Computed values

compound; space group; system; method; remark; calculated band gap Eg [eV]; lab value
CrV₂HfN₄; Cmmm; on the lattice of TiV2CrN4; DFT (r2SCAN); -; 0.00; -
Zn₂CdS₃; I4̄m2; -; evGW0@r2SCAN; -; 3.04; -
ZrNa₂Cl₆; I4/m; -; GW (G0W0@PBE); -; 6.24; -
Rh₅CsSe₈; C2/m; -; hybrid DFT (HSE06); -; 0.81; -
Ga₂Pd₃O₉; C2/m; -; hybrid DFT (HSE06); -; 3.07; -
spinel ZnGa2O4; Fd-3m; +1.5% biaxial strain in the (001) plane, other dimensions held; M08-HX; -; 7.71; -
NbTaSe; P4mm; P4mm order with 54% unlike pairs; HSE03; -; 0.00; -
SrI₂; P3̄m1; -; hybrid DFT (HSE06); -; 4.66; -
TiZrPb₂O₆; P4mm; -; hybrid DFT (HSE06); -; 3.47; -
MoTi₂HfC₂N₂; C2; C2 order; DFT (PBEsol); -; 0.00; -
Ca2TeH2; I4/mmm; -; DFT (r2SCAN); -; 1.62; -
C4H3BrN2; P21/c; -; HLE17; -; 3.81; -
Nb₂CrO₆; C2/c; -; hybrid DFT (HSE06); -; 2.76; -
Hg₂SrF₈; I422; -; hybrid DFT (HSE06); -; 2.35; -
SiC; P3m1; -; DFT (r2SCAN); -; 1.34; SiC (hexagonal, P63mc): band gap 2.86 eV (single crystal)
Li3Er3SnS8; R-3m; -; hybrid DFT (HSE06); 4f levels left out; 1.66; -
barite-type MnBaO₄; -; -; r2SCANh; -; 1.23; -
Si₃C; P3̄m1; +3% uniaxial strain along [11-20]; DFT (r2SCAN); -; 0.00; -
rocksalt NiO; -; -; hybrid DFT (HSE06); not the ground state; 3.00; band gap 4.0 eV (rocksalt (cubic))
Re5Fe3; Cmmm; on the lattice of Mn5Fe3; DFT (r2SCAN); doubtful: it relaxed to a cell whose proportions differ from the given one's by over 8%; 0.00; -
In₂BaGe₂; P3̄m1; -; DFT (PBEsol); -; 0.00; -
Cd₂BaO₃; P3̄m1; -; SCAN; -; 1.28; -
Mn₂TaAl₅Ti; Cm; -; rSCAN; -; 0.00; -
Zn₄HgS₂Te₃; R3m; -; HISS; -; 0.56; -